First-principles data

Q: What does OFR2 give for LiTi2As3 (P-4m2)?
A: The volume is 16.1 Å³/atom.

Task: estimate the Boltzmann equation in r2SCAN+U, with O's mass set to 32 result for rhombohedral MgNi₄O₈ (R3̄m) (temperature: 300, mass of: O, mass: 32.0).
Answer: average phonon linewidth-to-frequency ratio at room temperature from the r2SCAN+U Boltzmann transport equation with the mass of one element modified 0.61 %, off-diagonal fraction of the phonon thermal conductivity at room temperature in an r2SCAN+U BTE calculation with the mass of one atomic species changed 1.11 %, four-phonon scattering fraction for heat-carrying phonons at room temperature (BTE, r2SCAN+U, one element's mass changed) 2.7 % and mean free path above which phonons carry half of the heat at room temperature (Boltzmann transport equation, r²SCAN+U, altered mass for one element) 57.5 nm

Task: estimate the optB88-vdW result for cubic ordered FrCl₀.₂₅Br₀.₇₅ (Pm3̄m).
Answer: E_f -2.02 eV/atom

Q: What does r2SCAN+U give for trigonal KMgUCl₆ (P3̄1c)?
A: The distance to the convex hull is 39 meV atom⁻¹ and the D_calc is 3.09 g/cm³.

Task: estimate the r2SCAN with HSE06 band edges result for Li on Sr's site in celestine (SrSO4) (Pnma) (remark: further charges may be stable).
Answer: FWHM at room temperature of the luminescence from electron capture by a centre of charge 0 0.86 eV

Q: What does PET-OMat-S (machine-learned potential) give for rhombohedral MgPb₂Sn₂S₅ (R3m)?
A: The lowest Γ-point phonon frequency excluding acoustic modes (imaginary reported as negative) is 32.62 cm-1.

Task: estimate the r2SCAN+rVV10 result for triclinic C₁₈H₂₈CuF₂N₄O₆ (P1̄).
Answer: DOS effective mass md* of the conduction band 13 m_0, 300 K effective density of conduction-band states NC 1.2e+21 cm⁻³, CB1–CB2 separation within the CBM spin channel 0.53 eV, separation between the spin-up and spin-down conduction band minima 0.53 eV, density of states effective mass of holes 11 m_0 and valence band effective density of states Nv at room temperature 9.5e+20 cm⁻³

Q: What does r2SCAN+rVV10 give for rhombohedral EuSn₂P₂ (R3̄m)?
A: The absorptive part of the interband relative permittivity at 3 eV is 19 and the absorptive part of the interband relative permittivity at 5 eV is 10.

Task: estimate the r2SCAN with HSE06 band edges result for a carbon substitutional on silicon in cubic Ru₂HfSi (Fm3̄m) (remark: further charges may be stable).
Answer: trap level Et − Ev (0/−2) 0.38 eV and trap depth Ec − Et (0/−2) 0.46 eV

Task: estimate the strained cells' stresses (r2SCAN+rVV10) result for Sc2GeTe4 (C2/m) (temperature: 300, carriers: electrons, doping: 19).
Answer: longitudinal elastic modulus (AMSET input) 76 GPa

Task: estimate the hybrid DFT (HSE06) result for monoclinic ordered AgAlTe₀.₅Se₁.₅(110) surface (C2) (Se-terminated, with Al beneath, from the bulk band edges).
Answer: surface ionization potential 6.22 eV

Q: What does r2SCAN+rVV10 give for glassy SiBC:H (24 at.% Si, 13 at.% B, 57 at.% C and 6 at.% H, ρ = 2.002 g/cm³) (remark: a learned potential made the glass)?
A: The pressure is -3.1 GPa.

Q: What does r2SCAN+U give for rhombohedral LaCrO₃ (R3̄c)?
A: The E_f is -3.20 eV/atom.
In experiments on LaCrO3 (Pnma), the formation enthalpy is -1536 kJ/mol (298.15 K, from solid-state cell emf measured at 875-1175 K).

Task: estimate the DFT (r2SCAN) result for tetragonal TiCu₅Zn₄ (P4/mmm).
Answer: titanium electric field gradient (Vzz) 1.88 ×10²¹ V/m², titanium electric field gradient (EFG) asymmetry parameter 0.00, magnitude of the Ti quadrupole coupling constant 11.2 MHz and highest pure quadrupole resonance frequency of titanium 2.40 MHz

Task: estimate the r2SCAN+rVV10 result for orthorhombic Sc₃AlC₃ (Pmma).
Answer: bulk modulus B 105 GPa

Task: estimate the DFT (r2SCAN) result for trigonal PdZrF₆ (P3̄1c).
Answer: phonon free energy at 50 K 48 meV atom⁻¹, phonon free energy at 100 K 45 meV atom⁻¹, phonon free energy at 200 K 31 meV atom⁻¹, phonon free energy at 298 K 7 meV atom⁻¹, phonon free energy at 600 K -104 meV atom⁻¹ and phonon free energy at 1000 K -309 meV atom⁻¹